With HSE06, we obtain for tetragonal CaMnAgP [No. 129] a calculated band gap of 0.00 eV.
Calculations on GeSi3C3Sn [P3m1] with PBEsol yield an energy of formation of 0.38 eV per atom.
With r²SCAN, we obtain for orthorhombic Cu5As [No. 65] a volume of 12.3 Å³ per atom.
With HSE06+D3, we obtain for monoclinic C5H8Te3 [No. 15] a calculated smallest direct gap of 1.655 eV and a hole mass (harmonic mean over directions) of 1.536 m_e.
Calculations on the ZnGeAs2(110)/YNiBi(110) interface with r2SCAN+rVV10 yield a work of separation of 1.42 J/m², a shortest distance across of 2.35 Å and an interface dipole of 1.15 eV.
Calculations on Zn3(PO4)2 [P21/c] with r²SCAN yield an electron mass (at 7° from a) of 0.40 m_e, an electron mass (along b) of 0.42 m_e and an electron mass (at 7° from the normal to the ab plane) of 0.47 m_e.
With LDA, we obtain for WMn2Zn [P4/mmm] a net moment of 0.41 μB per atom.
With vdW-DF-cx, we obtain for WMoSi3C5 [R3m] (-3% biaxial strain in the (0001) plane) a density of states within about 0.2 eV of the Fermi level of 0.374 states/eV per atom.
Calculations on ZnS [P3m1] (+1.8% shear strain between [0001] and [1-100]) with r²SCAN yield a static permittivity of 8.5. Experiment gives unstrained ZnS (F-43m) a static permittivity of 8.9 (300 K, oscillator fit to infrared reflectivity).
Calculations on ScInS2 [P63/mmc] (-3% biaxial strain in the (0001) plane) with HSE06 yield a lattice constant a of 3.626 Å, a lattice constant c of 15.15 Å, a density of 4.311 g/cm³, a mean distance to the nearest neighbour of 2.700 Å, a shortest distance from S to its first shell of neighbours of 2.560 Å and a longest distance from S to its first shell of neighbours of 2.560 Å.
Calculations on hexagonal InTi3N2 [No. 194] with r²SCAN yield a resistivity times mean free path along worst axis of 22.0 ×10⁻¹⁶ Ω m².
Calculations on Mg2La2Li2Si3Ge [C2] with PBEsol yield a bulk modulus of 63 GPa.
With r2SCAN with HSE06's shift, we obtain for amorphous Ge22In14S58Se6 (remark: a learned potential made the glass) a refractive index at 1550 nm of 2.271.
With vdW-DF3-opt1, we obtain for rhombohedral Y2Ru3Ni [No. 166] (at the lattice parameters of Sc2Ru3Ni) a density of states within about 0.2 eV of the Fermi level of 0.628 states/eV per atom.
With r2SCAN+rVV10, we obtain for RbLuS2 [R-3m] (at 600 K) a lattice thermal conductivity within one 100 nm grain (a) of 2.2 W/(m K), a lattice thermal conductivity within one 100 nm grain (b) of 2.2 W/(m K) and a lattice thermal conductivity within one 100 nm grain (c) of 1.2 W/(m K).
Calculations on monoclinic Fe6O7F5 [No. 5] with r2SCAN+U yield a hole mass (along b) of 0.91 m_e, a hole mass (along [10−1]) of 2.0 m_e and a hole mass (at 13° from [101]) of 11 m_e.
With r²SCAN, we obtain for orthorhombic Ba3PtAu2 [No. 65] a plasma frequency of 4.12 eV, a rms Fermi velocity of 5.92 ×10⁵ m/s, a resistivity times mean free path of 18.4 ×10⁻¹⁶ Ω m², a lowest plasma frequency of 3.97 eV, a highest plasma frequency of 4.35 eV and a resistivity times mean free path along best axis of 16.8 ×10⁻¹⁶ Ω m².
Calculations on ScTaCo4 [F-43m] with r²SCAN yield a shear modulus of 82.2 GPa, a Young's modulus of 215 GPa, a Poisson ratio of 0.31, a density of 9.75 g/cm³, a hydrostatic bulk modulus of 185 GPa and a universal anisotropy index of 0.19.
Calculations on the (21-30) surface of hexagonal RaTaS3 [No. 194] with r2SCAN+rVV10 yield a work function of 3.49 eV.
Calculations on tetragonal YIn(PO4)2 [No. 119] with r²SCAN yield a gap slope with pressure of 63.0 meV/GPa, a calculated gap slope with log volume of -9.08 eV, a calculated least direct gap slope with log volume of -9.08 eV and a hydrostatic bulk modulus of 144 GPa.
Calculations on the Cu3Au(111)–LiTaO3(10−10) (lithium niobate structure) interface with r2SCAN+rVV10 yield a spacing of 1.94 Å.
With r²SCAN, we obtain for monoclinic YScAl2N4 [No. 12] a lowest optical phonon at the zone centre (negative if imaginary) of 183.9 cm⁻¹, a mean electronic relative permittivity of 7.150 and a long-wavelength refractive index (mean over directions) of 2.674.
Calculations on hexagonal Zr2NS [No. 194] with LDA yield an energy of formation of -2.01 eV per atom.
With r²SCAN, we obtain for the (100) surface of MnP-type nickel monosilicide [No. 62] (terminated by Si over 2 Ni) a tensile surface stress averaged over directions of 2.3 N/m.